Simulation summary

When Cs2Se3 (Cmc2_1) is calculated with G0W0 with the Bethe-Salpeter equation (from r2SCAN), the computed optical gap by G0W0 and the Bethe-Salpeter equation is 1.78 eV, the energy of the lowest direct exciton by G0W0 and the Bethe-Salpeter equation is 1.84 eV and the computed binding energy of the exciton that the optical gap counts is 0.50 eV.
When ZrSeS (P3m1) is calculated with G0W0 with the Wannier-Mott model (from r2SCAN) (remark: estimated for the indirect exciton, with the direct one at 2.21 eV, and with the binding by the Wannier-Mott model), the computed optical gap by G0W0 and the Bethe-Salpeter equation is 1.52 eV. Experiment gives ZrSeS (alloy, P-3m1) a band gap of 1.32 eV (optical absorption).
When Ba2TiSnO6 (Fm-3m) is calculated with G0W0 with the Bethe-Salpeter equation (from r2SCAN), the computed optical gap by G0W0 and the Bethe-Salpeter equation is 3.97 eV, the energy of the lowest direct exciton by G0W0 and the Bethe-Salpeter equation is 4.03 eV and the computed binding energy of the exciton that the optical gap counts is 0.93 eV.
We ran G0W0 with the Bethe-Salpeter equation (from r2SCAN) on Sr12(O2)13 (P-1) and found that its computed optical gap by G0W0 and the Bethe-Salpeter equation is 0.87 eV, its energy of the lowest direct exciton by G0W0 and the Bethe-Salpeter equation is 0.87 eV and its binding energy of the lowest singlet exciton on G0W0's levels is 2.20 eV.
When NaH2BS3O12 (P1) is calculated with G0W0 with the Bethe-Salpeter equation (from r2SCAN) (remark: estimated for the indirect exciton, with the direct one at 8.69 eV), the computed optical gap by G0W0 and the Bethe-Salpeter equation is 8.54 eV.
When LiBeB4N5 (Cmcm) is calculated with G0W0 with the Bethe-Salpeter equation (from r2SCAN) (remark: estimated for the indirect exciton, with the direct one at 5.45 eV), the computed optical gap by G0W0 and the Bethe-Salpeter equation is 5.27 eV.
When Na2O2 (P-62m) is calculated with G0W0 with the Bethe-Salpeter equation (from r2SCAN) (remark: estimated for the indirect exciton, with the direct one at 3.87 eV), the computed optical gap by G0W0 and the Bethe-Salpeter equation is 3.41 eV.
When AcAlF6 (R-3m) is calculated with G0W0 with the Bethe-Salpeter equation (from r2SCAN), the computed optical gap by G0W0 and the Bethe-Salpeter equation is 11.06 eV, the energy of the lowest direct exciton by G0W0 and the Bethe-Salpeter equation is 11.06 eV and the computed binding energy of the exciton that the optical gap counts is 1.07 eV.